First-principles data

BaPbSO6 (space group P312), on the lattice of RaPbSO6 by hybrid DFT (HSE06) (remark: without LO-TO splitting) => highest zone-center phonon 725 cm⁻¹
Rh3P3I5Br (space group P31m) by r²SCAN+D3(BJ) (remark: without LO-TO splitting) => highest zone-center phonon 465 cm⁻¹
Cs2PtCl2Br2 (space group Pmm2) by PET-OMAD-S (machine-learned potential) (remark: without LO-TO splitting) => highest zone-center phonon 314 cm⁻¹
NdOF (space group Pnma) by DFT (r2SCAN) (remark: without LO-TO splitting) => highest zone-center phonon 535 cm⁻¹; vs expt.: NdOF (R-3m): highest zone-centre phonon 431.6 cm⁻¹ (powder, 1.7 K, Raman)
LiH4WNS4 (space group I-4) by optPBE-vdW (remark: without LO-TO splitting) => highest zone-center phonon 3253 cm⁻¹
Na2CdThTe4 (space group P2/m) by DFT (r2SCAN) (remark: without LO-TO splitting) => highest zone-center phonon 168 cm⁻¹
Sc3O (space group P63/mcm) by SevenNet-0 (machine-learned potential) (remark: without LO-TO splitting) => highest zone-center phonon 480 cm⁻¹
Ag2PtF6 (space group P42/mnm) by DFT (r2SCAN) (remark: has imaginary modes; without LO-TO splitting) => highest zone-center phonon 569 cm⁻¹
TiGaF6 (space group R-3) by DFT (PBEsol) (remark: without LO-TO splitting) => highest zone-center phonon 597 cm⁻¹
Ba2Sr2Zn (space group I4/mmm) by PET-MAD-S 1.6 (machine-learned potential) (remark: without LO-TO splitting) => highest zone-center phonon 98 cm⁻¹
HfTaW (space group Imma) by hybrid DFT (HSE06) (remark: without LO-TO splitting) => highest zone-center phonon 247 cm⁻¹
Ca2CoZnO2Se2 (space group P3m1) by DFT (r2SCAN) (remark: not the ground state; without LO-TO splitting) => highest zone-center phonon 629 cm⁻¹